First-principles data

- Ga2Ge in I4/mcm: DFT-PBEsol product of resistivity and electron mean free path along the c direction 6.623 10⁻¹⁶ Ω m²
- BaBi2F8 in C2/m: hybrid DFT (HSE06) volume per atom 15.4 Å3/atom
- PdCoNi in I4mm: DFT-PBEsol E_form 0.12 eV per atom
- LuZn2 in Imma: r²SCAN+rVV10 bandwidth of hyperbolic dispersion 0.00 eV, chroma C* 13, lightness L* 80, a* 1, b* (yellowness/blueness) 13, minimum plasma frequency over polarization directions 4.26 eV
- AgBiO2 in P2_1/m: DD-r²SCANH with spin-orbit coupling calculated band gap 2.62 eV
- Sr3B2Se6 in R-3c: r²SCAN+rVV10 calculated E_P at the smallest direct gap 0.00 eV
- Ag2SrO2 in I41/amd: r²SCAN+rVV10 bulk modulus K 80 GPa
- Li3NiN in Pm-3m: DFT-PBEsol (remark: the magnetic order is undecided) site magnetic moment (max.) 0.27 μ_B, saturation magnetization 0.00 T, abs((N_↑ − N_↓)/(N_↑ + N_↓)) at E_F 0.0 %, FM stabilisation energy against the most favourable competing order 0.0 meV per magnetic atom
- Cr2TiNbO8 in Imm2: PBE+U site magnetic moment (max.) 2.33 μ_B, saturation magnetization 0.45 T, FM stabilisation energy against the most favourable competing order 7 meV per magnetic atom
- hexagonal close-packed La: DFT (r2SCAN) volume per atom 37.9 Å3/atom [measured: La (Fm-3m): volume 37.03 Å³/atom (diffraction)]
- AcZnPO in P4/nmm: hybrid DFT (HSE06) calculated minimum vertical gap between the valence and conduction bands 1.25 eV
- wurtzite BN, shear strain of +4.5% between the [1-100] and [0001] directions: DFT-PBEsol VRH shear modulus G 389.0 GPa, aggregate Young's modulus Y (VRH) 873.3 GPa, E(ε) − E(0) 12.41 meV/atom, τ 14.99 GPa, Poisson's ratio (Voigt–Reuss–Hill average) 0.122 [measured: unstrained BN (cubic, F-43m): shear modulus 409 GPa (isotropic average), Poisson's ratio 0.15; unstrained BN (hexagonal, P63/mmc): Young's modulus 84 GPa (ceramic)]
- PtNiSi2 in Pmc2_1, (110) slab, t_film = 9.0 Å: DFT (LDA) WF 4.99 eV
- Li2BaAs2 in I4/mmm: r²SCAN+rVV10, without spin-orbit coupling, averaged at 300 K mean hole effective mass m_h* 0.47 m0
- InGa3P2As2 in Pmm2, +1% biaxial strain parallel to (001), zero out-of-plane strain: MACE-MPA-0 (machine-learned potential) E(ε) − E(0) 2.179 meV/atom, mean in-plane stress (negative in compression) 1.433 GPa
- InAlS3 in Cmc2_1: r²SCAN+rVV10 density 3.55 g/cm³, energy above the lowest-energy combination of other phases 3 meV/atom, cohesive energy (E_coh) 4.14 eV per atom